compound & symmetry & system & theory & calculated bandgap [eV] & measured \\
\hline
InSr & Pm-3m & - & HSE06 & 0.0 & - \\
BiAl2SbO8 & Cmmm & - & HSE06 & 2.4 & - \\
germanium phosphide & - & isolated sheet, 2L, θ = 180°, P atop Ge & HISS & 1.6 & - \\
Pt2TiS3Se3 & P3m1 & -3% (0001) biaxial strain & PBEsol+DMFT & 0.0 & - \\
Fe5Hf & F-43m & - & HSE06 & 0.0 & - \\
tetragonal CHN & I4mm & - & PBEsol+D3+SOC & 6.7 & - \\
Rh4IrGa5 & P4/mmm & - & r²SCAN & 0.0 & - \\
Bi2YRb3S6 & C2/m & - & r2SCAN+rVV10 & 2.4 & - \\
Sb2Se2Te & R-3m & under 1 GPa & r2SCAN+D3(BJ) & 0.4 & - \\
C6H3FeN2O5 & C2/c & - & HSE06 & 2.1 & - \\
Sr4GeO3 & Cmcm & - & r²SCAN & 0.0 & - \\
Ni10TiTa & C2/m & - & HSE06 & 0.0 & - \\
BiAg2Rb4As & Amm2 & - & r2SCAN+rVV10 & 1.3 & - \\
GaCuSeTe & R3m & - & PBEsol & 0.0 & GaCuSeTe (I-42d): band gap = 1.4 eV (film, optical transmittance and reflectance) \\
InSiTe3 & - & isolated sheet, -3% in-plane biaxial strain & HSE06 & 1.4 & - \\
PtCoBaP2 & I-4m2 & fixed BaCoNiP2 cell & PBEsol & 0.0 & - \\
AlYSc3N5 & I4mm & - & mTASK & 1.1 & - \\
GaZn2Sc3 & P-3m1 & - & r²SCAN & 0.0 & - \\
Ga4IrCa(001) slab & Pmma & 6.9 Å thick & optB88-vdW & 0.0 & - \\
Al2Ga2Au3CuTe8 & P-4 & - & r²SCAN & 0.5 & - \\
Au5PtMnFe & Pmm2 & - & optB88-vdW & 0.0 & - \\
KNa2As & R3m & - & HSE06 & 0.4 & - \\
Li2NiMnP2O8 & P2_1/m & - & HSE06 & 4.3 & - \\
Be2Cd2SeS3 & Pm & - & WC & 1.9 & - \\
GaAlTe3 & Cc & - & GW (G0W0 from HSE06) & 1.4 & - \\
CuZnBa4O6 & C2/m & - & HSE06 & 2.1 & - \\
Pd3Ge4 & R-3m & - & r²SCAN & 0.0 & - \\
In3NAs2 & P3m1 & under 1 GPa & HSE06 & 0.0 & - \\
Pu2Te4O11Cl2 & P-1 & - & HSE06 & 2.9 & - \\
ordered Ba0.8Ca0.2F2(101) slab & I4/m & 10.2 Å thick & HSE06 & 7.4 & - \\
ψ-In2Au3 & - & - & r²SCAN & 0.0 & - \\
Nb2Ru3Ir3 & Pmmm & - & r²SCAN & 0.0 & - \\